First-principles data

[r2SCAN+rVV10] Hg3Cd3Sb2Br6 (P-3m1): mass per unit volume = 6.20 g cm⁻³, decomposition energy (negative if stable) = 47 meV/atom, cohesive energy = 2.10 eV/atom
[PET-MAD-S 1.6 (machine-learned potential)] WMoBSi (P3m1, trigonal): arithmetic mean of the Voigt and Reuss shear moduli = 138.2 GPa, E_VRH = 347.0 GPa, elastic stiffness constant C11 = 357.9 GPa, elastic stiffness constant C12 = 134.2 GPa, elastic stiffness constant C13 = 188.0 GPa, elastic stiffness constant C33 = 412.5 GPa
[PBE] Mg4O(SO4)3 (P-43m, cubic): magnetization M = 0.00 Bohr magnetons per atom
[PBE] Pu2C3-type La2C3, -1.5% uniaxial strain along [111] (remark: doubtful: the cells may differ in a second way, such as a distortion that only some of them made, so their differences needn't come from the stated change): a = 8.818 Å, mass per unit volume = 6.082 g cm⁻³, average nearest-neighbor distance ⟨d_NN⟩ = 1.871 Å, strain averaged over the two transverse directions = 0.759 %; vs expt.: unstrained La2C3 (I-43d): density 6.08 g/cm³; unstrained La2C3 (Pu2C3 type, I-43d): a = 8.82 Å
[vdW-DF-cx] full-Heusler LuNi2Sn: E_form = -0.51 eV/atom
[PBE] TaIrB (Pmma, orthorhombic): mass per unit volume = 16.88 g cm⁻³, decomposition energy (negative if stable) = 93 meV/atom, cohesive energy = 7.87 eV/atom, density of states at the Fermi energy = 0.37 per eV per atom
[PBE] BaMg2Pt2 (I4/mmm), wavelength: 633, thickness: 10: smallest eigenvalue of the plasma frequency tensor = 3.70 eV, reflectivity at 633 nm = 50 %, −ε′/ε″ (633 nm) = 0.02, CIE 1976 lightness (L*) = 76, CIELAB a* = -1, b* value = 2
[r2SCAN] YGe2 (I41/amd, tetragonal): flat-surface absorptance averaged over the solar spectrum = 40 %, −ε′/ε″ (555 nm) = 0.16, reflectivity at 555 nm = 59 %, visible light transmission (VLT) at 10 nm film thickness = 20 %, reflectance difference between polarizations at 555 nm = 13 points
[rev-vdW-DF2] InOBr (Pmmn, orthorhombic): magnetization M = 0.00 Bohr magnetons per atom
[BLYP+D3] GaAl2Sb2As (I-4m2, tetragonal): B_0 = 53 GPa
[PET-MAD-S 1.6 (machine-learned potential)] LiBC (P63/mmc, hexagonal) (remark: without LO-TO splitting): highest phonon wavenumber at q = 0 (without LO–TO splitting) = 1060 cm^-1; vs expt.: highest zone-centre phonon 1172 cm⁻¹ (powder, 295 K, micro-Raman)
[MACE-MPA-0 (machine-learned potential)] NbTi3O8 (Pmm2), neutral O vacancy (site 6 of 6), 24-atom cell, from the pure elements: defect formation energy = 5.81 eV
[r2SCAN+rVV10] Si2N2H3Cl13 (P1): mass per unit volume = 1.96 g cm⁻³, decomposition energy (negative if stable) = 190 meV/atom, cohesive energy = 2.94 eV/atom
[r2SCAN+rVV10] BaCaCdSb2 (Cmc21, orthorhombic): volume per atom = 32.8 A^3/atom
[r2SCAN] SrLuOsH7 (P3m1, trigonal): mass per unit volume = 6.89 g cm⁻³, decomposition energy (negative if stable) = 4 meV/atom, cohesive energy = 3.66 eV/atom
[r2SCAN+rVV10] Ni2MnO6 (P-31m): mass per unit volume = 5.00 g cm⁻³, decomposition energy (negative if stable) = 60 meV/atom, cohesive energy = 4.64 eV/atom
[DD-r2SCANH with spin-orbit coupling] NaCuSe (P4/nmm): calculated bandgap = 1.41 eV
[CHGNet 0.3.0 (machine-learned potential)] Si2GeSn (P-4m2, tetragonal), +2% biaxial strain in the (001) plane: strain-induced change in total energy = 2.788 meV/atom, mean in-plane stress (negative in compression) = 0.795 GPa
[PBE with ACBN0's U's] rock-salt AgCl (Fm-3m): mean Hubbard parameter U for the p states of the most electronegative anion (ACBN0) = 2.9 eV
[r2SCAN+rVV10] CsPCl6 (C2/c, monoclinic): E_form = -1.22 eV/atom
[r2SCAN] Hg7F12 (P4/mmm): magnetization M = 0.00 Bohr magnetons per atom
[r2SCAN] Ba2SrSn2O7 (I4/mmm, tetragonal): mass per unit volume = 6.52 g cm⁻³, decomposition energy (negative if stable) = 15 meV/atom, cohesive energy = 5.23 eV/atom
[LDA] ZrTiO4 (Pmmn, orthorhombic) (remark: doubtful): orientationally averaged effective hole mass (harmonic average) = 1.032 m0
[r2SCAN] OsPTe (P21/c): volume per atom = 18.8 A^3/atom
[r2SCAN+D4] N2S3Cl2 (P21, monoclinic): volume per atom = 21.3 A^3/atom
[PBE] Lu2TeO6 (P21212, orthorhombic): E_form = -2.46 eV/atom
[PBEsol] ilmenite-type MgSiO3: mass per unit volume = 3.773 g cm⁻³, average nearest-neighbor distance ⟨d_NN⟩ = 1.818 Å, a = 4.748 Å, c lattice constant = 13.58 Å, mean distance d_avg of the 6 nearest atoms from the Si site = 1.803 Å; vs expt.: density 3.8 g/cm³ (ilmenite, 298 K), a = 4.735, c = 13.576 Å (akimotoite (ilmenite type), 298 K, after decompression from high-pressure run)
[LDA] LaFe2Ge2 (I4/mmm, tetragonal), element: La: V_zz(La) = -17.29 10²¹ V/m², lanthanum quadrupole asymmetry parameter = 0.00, C_Q(¹³⁹La) = 86.14 MHz, position of the highest-frequency ¹³⁹La NQR line = 18.46 MHz
[LDA] KLaTi2O6 (Pmm2, orthorhombic) (remark: doubtful): orientationally averaged effective hole mass (harmonic average) = 1.348 m0
[DD-r2SCANH with spin-orbit coupling] MgCoRhO4 (Imma): energy by which the lowest direct gap exceeds the band gap with the DD-r2SCANH functional = 0.00 eV
[r2SCAN] Na4WO5 (P-1) (remark: without LO-TO splitting): highest phonon wavenumber at q = 0 (without LO–TO splitting) = 791 cm^-1
[r2SCAN+U] Cs7Co7O16 (P-4, tetragonal), element: Cs: calculated energy gap E_g of the cesium-filled host = 1.16 eV